First-principles data

[r2SCAN] CaY2In2 (space group P4/mbm, tetragonal): Y-site Vzz = 5.14 ×10²¹ V/m², η of the EFG at Y = 0.28
[PBEsol] tetragonal dichromium boride: atomic volume = 9.1 Å3/atom; vs expt.: volume 9.67 Å³/atom (diffraction)
[r2SCAN] Ag4Au3Zn4 (space group Imm2, orthorhombic): ρλ along the worst axis = 15.1 ×10⁻¹⁶ Ω m²
[r2SCAN with HSE06 band edges] diarsenic pentoxide (space group P41212, tetragonal), nitrogen substituting for oxygen (N_O), Wyckoff position 8b (0.02, 0.76, 0.67), chemical potentials fixed by the host's decomposition products: formation energy in the 0 charge state with the Fermi level at the valence band maximum = 4.24 eV, formation energy in the -1 charge state with the Fermi level at the valence band maximum = 6.58 eV
[r2SCAN+rVV10] Cs2TlScBr6 (space group R-3, rhombohedral): E(VB) − E(VB−1) = 0.53 eV
[HSEsol] BaLaNi2As2 (space group P-3m1, trigonal), (11-20) facet, slab thickness = 8.2 Å (remark: doubtful: it includes the strain energy of another functional's geometry): surface energy per unit area = 1.16 J m-2
[HSE06] LiTaS3 (space group Pnma, orthorhombic), (010) plane strained biaxially by +2%: calculated electronic band gap = 1.50 eV
[r2SCAN] Sc3Zn2Ga4 (space group C2/m): λ at the reflectance dip = 490 nm, reflectance at the dip minimum = 47 %
[r2SCAN+U] La2NiPdO6 (space group R-3, rhombohedral): energy above hull (E_hull) = 8 meV atom⁻¹, mass density = 7.33 g/cm3
[r2SCAN] Hf4Co3Al16 (space group P4/mmm, tetragonal): R at λ = 450 nm = 51 %, R at λ = 550 nm = 53 %, R at λ = 633 nm = 56 %, R at λ = 650 nm = 57 %
[r2SCAN+rVV10] C16H24CoN6O12 (space group P-1, triclinic): average partial charge on nitrogen by Bader partitioning = -1.31 e, average partial charge on hydrogen by Bader partitioning = 0.26 e, average partial charge on cobalt by Bader partitioning = 1.43 e, average partial charge on carbon by Bader partitioning = 0.95 e, average partial charge on oxygen by Bader partitioning = -1.25 e
[r2SCAN+U] RaNi4O8 (space group R-3m): electron effective mass = 3.20 m0